First-principles data

Within r2SCAN with hybrid band edges, amorphous BeSiO3 on 4H-SiC (remark: a learned potential made the glass; this method failed a lab check: barrier for electrons) is found to have an electron barrier of 2.472 eV.

Sc3Hf3FeBi2 (P-62m, #189) was studied in DFT (r2SCAN), where its density equals 9.29 g/cm³.

Within hybrid DFT (HSE06), the (V_In–F_i) defect complex in bixbyite In2O3 (Ia-3, #206) (remark: v_In–F_i(-2) can rearrange into a lower defect; the host may rearrange around v_In–F_i(-2); v_In–F_i can rearrange into a lower defect; F_i can rearrange into a lower defect) is found to have a binding energy (positive if they attract) (Fermi level at the conduction band's bottom) of -0.62 eV.

Within HSE06+D3, CuH (P6_3mc, #186) is found to have a volume of 8 Å³/atom. Measurements on it find a volume of 8.36 Å³/atom (diffraction).